inverse perovskite Ca3SnO, biaxial ε∥ = -0.75%, (111) plane; optB88-vdW; calculated energy gap 0.00 eV
La8P4SeS2 (C2/m, No. 12); HSEsol; calculated energy gap 0.00 eV
Li2Fe3SnO8 (Cc, No. 9); HSE06 hybrid DFT; calculated energy gap 1.23 eV
RbCaCl3(101) (P4/mbm, No. 127), 4.4 Å thick; r2SCAN meta-GGA; calculated energy gap 5.98 eV
Fe2Ir4Cu3 (C2/m, No. 12); HISS; calculated energy gap 0.00 eV
Nb4GeC2As (P-6m2, No. 187); r2SCAN meta-GGA; calculated energy gap 0.00 eV
GaNbO4 (C2/m, No. 12), biaxial ε∥ = +4.5%, (010) plane; DD-r2SCANH+SOC; calculated energy gap 6.35 eV
AlGaSSe2 (Imm2, No. 44), superlattice with 1/1 periodicity; HSE06 hybrid DFT; calculated energy gap 2.91 eV
BaGa2SiSe6 (P1, No. 1); GW (G0W0@r2SCAN); calculated energy gap 3.56 eV; vs lab value: BaGa2SiSe6 (trigonal, R3): band gap = 2.88 eV
Cs3Ag2SrBr9 (P-3m1, No. 164); HSE06 hybrid DFT; calculated energy gap 0.00 eV
C9H14N2O2S2 (P-1, No. 2); r2SCAN+rVV10; calculated energy gap 2.69 eV
In0.75La1.25O3 (Ia-3), random alloy; HSE06 hybrid DFT (remark: The cell didn't keep the structure that is given, since its atoms moved up to 0.9 Å from their sites, so its values are those of a distorted form); calculated energy gap 3.86 eV
Au2HgIn (Pmmn, No. 59); HSE06 hybrid DFT; calculated energy gap 0.00 eV
WMo3Se8 (P-6m2, No. 187), under uniaxial strain of +0.75% in the [11-20] direction; rVV10; calculated energy gap 0.78 eV
CuHg2InS4 (Cm, No. 8), biaxial ε∥ = -1.2%, (100) plane; r2SCAN meta-GGA; calculated energy gap 0.00 eV
PdGeF6 (R-3, No. 148); HSE06 hybrid DFT; calculated energy gap 4.33 eV
C14N2H6SeS (P1), at 1.5 GPa; rVV10; calculated energy gap 1.39 eV
ZnCd4Se5 (I-4, No. 82); evGW0@r2SCAN; calculated energy gap 1.73 eV
Na3TaSe3S (R3m, No. 160); r2SCAN+rVV10; calculated energy gap 3.11 eV
Cs2NpF6 (P-3m1, No. 164); HSE06 hybrid DFT; calculated energy gap 4.16 eV
TmMn2Ge2 (I4/mmm, No. 139); PBEsol+DMFT (remark: 4f levels left out); calculated energy gap 0.00 eV
BaThS4 (P2_1, No. 4); HSE06 hybrid DFT; calculated energy gap 1.75 eV
BaHfN2 (P4/nmm, No. 129); HSE06 hybrid DFT; calculated energy gap 2.23 eV; vs lab value: band gap = 2.17 eV (polycrystal, optical absorption edge)
TiIrAl (P-62m); HSE06 hybrid DFT; calculated energy gap 0.00 eV
vacancy-ordered double perovskite Cs2SnBr6 (Fm-3m, No. 225); DFT-LDA; calculated energy gap 1.23 eV
CaMgSi2O6 (C2/c, No. 15); GW (G0W0@r2SCAN); calculated energy gap 8.04 eV
Ti5VRh6 (Immm, No. 71); HISS; calculated energy gap 0.00 eV
Cu2CoGeSe4 (I-4); HSE06 hybrid DFT; calculated energy gap 1.29 eV
Cs4WS5 (P213); r2SCAN meta-GGA; calculated energy gap 0.98 eV
FrMn2F6 (Fd-3m, No. 227); HSE06 hybrid DFT; calculated energy gap 0.00 eV
Nb3Tl (Pm-3n, No. 223); r2SCAN meta-GGA; calculated energy gap 0.00 eV; vs lab value: band gap = 0 eV (A15, a metal, no gap)
FrCrF4 (P-62m); HSE06 hybrid DFT; calculated energy gap 5.04 eV